tetragonal Co1 Ge1 Rh1 V1 (I-4m2)
functional: r²SCAN
electric field gradient (EFG) V_zz at vanadium nuclei: 1.93 ×10²¹ V/m²
V quadrupolar asymmetry parameter η_Q: 0.00
magnitude of the V quadrupole coupling constant: 2.42 MHz
highest V NQR frequency: 0.519 MHz
electric field gradient (EFG) V_zz at cobalt nuclei: -0.19 ×10²¹ V/m²
Co quadrupolar asymmetry parameter η_Q: 0.00

orthorhombic B1 Ni2 Pd1 (Cmcm), -1% biaxial strain in the (001) plane
functional: r²SCAN
volume per atom: 10.2 A^3/atom

orthorhombic B2 Ni1 W2 (Immm)
functional: r2SCAN + spin-orbit coupling
remark: The undoped crystal's own electrons and holes change the coefficient by 10 μV/K or more up to 10²¹ per cm³ at 300 K, up to 10²¹ at 600 K and up to 10²¹ at 900 K, and the second set's often at heavier doping and lower temperature too. Those values hang on the overlap, and on giving electrons and holes the same relaxation time. r2SCAN can close a real gap. HSE06 gives these bands no gap
σ/τ (undoped, 300 K): 110 ×10¹⁸ per Ω m s
σ/τ (undoped, 600 K): 120 ×10¹⁸ per Ω m s
σ/τ (undoped, 900 K): 130 ×10¹⁸ per Ω m s

orthorhombic Mo1 Nd3 O7 (P2₁2₁2₁)
functional: r2SCAN+U
volume per atom: 14.3 A^3/atom

monoclinic Cr2 O11 Te4 (P2₁/c), (001) slab, top layer O, then O and Te, from the bulk band edges
functional: HSE06
surface electron affinity (EA): 3.08 eV

rhombohedral Ce3 In1 K3 S8 (R-3m)
functional: HSE06
largest absolute integrated magnetization in any Ce atomic sphere: 0.98 μ_B

tetragonal Ag1 Li1 O4 Sr2 (P4/mmm), +3% uniaxial strain along [001], other dimensions held
functional: AM05
softest optical mode frequency at q = 0 (negative if unstable): 90.52 cm⁻¹

tetragonal Cu2 O4 Sb2 Se2 Sr1 (I4/mmm)
functional: r2SCAN+rVV10
ε_2 at 0.5 eV excluding the intraband (Drude) term: 6.0
ε_2 at 0.75 eV excluding the intraband (Drude) term: 10
ε_2 at 1 eV excluding the intraband (Drude) term: 8.3
ε_2 at 1.25 eV excluding the intraband (Drude) term: 6.5
ε_2 at 1.5 eV excluding the intraband (Drude) term: 4.0
ε_2 at 2 eV excluding the intraband (Drude) term: 0.88

tetragonal Nd2 O2 Te1 (I4/mmm), at 300 K
functional: r²SCAN
cubic anharmonic force as a percentage of the harmonic force at classical thermal displacements: 15
% of heat-carrying phonon scattering from 4ph processes: 14
percentage of lattice thermal conductivity from wave-like tunnelling: 2

Ag2ZnGa2 (Cmc21)
functional: r²SCAN
free-carrier plasma frequency: 6.12 eV
rms band velocity at the Fermi level: 10.5 ×10⁵ m/s
figure of merit ρ_0λ: 14.4 ×10⁻¹⁶ Ω m²
smallest principal plasma frequency: 5.45 eV
largest intraband plasma frequency: 6.73 eV
ρ_0λ along the best axis: 12.2 ×10⁻¹⁶ Ω m²

tetragonal Ge2 Sn1 Yb2 (P4/mbm)
functional: r²SCAN
mean Bader charge on ytterbium atoms: 1.37 e
mean Bader charge on tin atoms: -0.43 e
mean Bader charge on germanium atoms: -1.16 e

orthorhombic Cs2 Mn1 O4 (Pnma)
functional: r2SCAN+U
D_calc: 4.32 g/cm3
ΔE vs. competing phases: -48 meV atom⁻¹

monoclinic Mg6 S1 Se5 (C2/m)
functional: a hybrid's calculation of manganese's light (HSE06 ΔSCF on r2SCAN+U's structure, scaled to measurement)
emission energy E_em of Mn²⁺: 1.9 eV

tetragonal ordered In₀.₅Ga₀.₅N (I-42d), V_Ga, in equilibrium with the phases into which the crystal would decompose
functional: r2SCAN with HSE06 band edges
formation energy in the +3 charge state with the Fermi level at the valence band maximum: 2.94 eV
formation energy in the +2 charge state with the Fermi level at the valence band maximum: 3.85 eV
formation energy in the +1 charge state with the Fermi level at the valence band maximum: 4.47 eV
formation energy in the 0 charge state with the Fermi level at the valence band maximum: 5.96 eV

monoclinic Ca1 Ge2 Ir1 La1 (C2/m)
functional: r²SCAN
L*: 71
a* coordinate in CIELAB color space: 1
b* value: -2
C* value in CIELAB color space: 2

zinc-blende GaAs (F-43m), Be on Ga's site next to O on As's site
functional: HSE06
total magnetic moment in charge state 0: 0 μ_B

rhombohedral Ac1 Li6 Sb3 (R-3m)
functional: r2SCAN+rVV10
D_calc: 4.88 g/cm3
ΔE vs. competing phases: 2 meV atom⁻¹
cohesive energy: 3.09 eV/atom

orthorhombic Cl1 O2 Pa1 (Cmcm)
functional: r2SCAN + spin-orbit coupling
VB spin splitting: 0.00 meV
α (VB spin splitting): 0.00 eV Å
conduction band spin-splitting energy: 0.00 meV
conduction-band spin-splitting coefficient α: 0.00 eV Å

Mn2WCo3Pt3Ni3 (P-1)
functional: LDA
remark: doubtful: it includes the strain energy of another functional's geometry
E_form: -0.06 eV/atom

tetragonal P4 Si1 Sn1 Zn2 (I-4), As_Si
functional: HSE06
(+/0) level relative to the valence band maximum: 1.44 eV
(+/0) level's depth below the conduction band minimum: 0.50 eV
(0/-) level relative to the valence band maximum: 1.80 eV
(0/-) level's depth below the conduction band minimum: 0.15 eV

orthorhombic B1 Li1 O6 Si2 (Ibam)
functional: r²SCAN
Si 3p electron count per atom (filled states): 0.9
VBM-referenced center of mass of the occupied Si 3p partial DOS: -5.03 eV
B 2p electron count per atom (filled states): 1.1
VBM-referenced center of mass of the occupied B 2p partial DOS: -5.84 eV
O 2p electron count per atom (filled states): 5.2
VBM-referenced center of mass of the occupied O 2p partial DOS: -3.14 eV

tetragonal Mg3 Ni1 O4 (I4/mmm)
functional: PBEsol
E_form: -2.25 eV/atom

orthorhombic Al1 C1 Co2 La2 (Immm)
functional: r²SCAN
electric field gradient (EFG) V_zz at lanthanum nuclei: 12.2 ×10²¹ V/m²
La quadrupolar asymmetry parameter η_Q: 0.48
magnitude of the La quadrupole coupling constant: 61.0 MHz
highest La NQR frequency: 12.8 MHz
electric field gradient (EFG) V_zz at cobalt nuclei: -4.08 ×10²¹ V/m²
Co quadrupolar asymmetry parameter η_Q: 0.84

trigonal Ba1 Cd2 O3 (P-3m1), on the lattice of SrCd2O3
functional: HSE06
calculated energy gap: 2.23 eV

CaWO4 (P2/c)
functional: r²SCAN
G: 36 GPa
Young's modulus of elasticity: 95 GPa
observed: CaWO4 (I41/a): Young's modulus = 96 GPa; CaWO4 (scheelite, I41/a): shear modulus = 37.4 GPa (single crystal, 298 K, isotropic average)

orthorhombic Rh1 Se3 Y4 (Cmmm)
functional: r²SCAN
G: 37.6 GPa
Young's modulus of elasticity: 96.0 GPa
Poisson ratio: 0.28
D_calc: 5.94 g/cm3
bulk modulus B: 71.5 GPa
A^U: 0.54

m-ZrO₂, Y_Zr–Cl_O pair
functional: r²SCAN
remark: the host may rearrange around Cl_O–Y_Zr(+2)
(4+/2+) level relative to the valence band maximum: -0.34 eV
(2+/0) level relative to the valence band maximum: 0.00 eV

monoclinic Ca1 Cr1 La1 O6 Ti1 (Pc)
functional: r2SCAN+U
E above hull: 2 meV atom⁻¹
D_calc: 5.40 g/cm3

tetragonal As2 Ga1 Ni7 (I4/mmm)
functional: mBEEF
electronic DOS in a window of about ±0.2 eV centered on the Fermi energy: 0.414 states/eV per atom

orthorhombic Ce1 In2 Ir1 (Cmcm)
functional: r²SCAN
E_form: -0.66 eV/atom

rhombohedral ordered GeS₀.₂₅Se₀.₇₅ (R-3m)
functional: PBEsol
softest optical mode frequency at q = 0 (negative if unstable): -81.78 cm⁻¹

tetragonal In2 Nb5 (I4/mmm)
functional: r2SCAN+rVV10
bulk modulus K: 150 GPa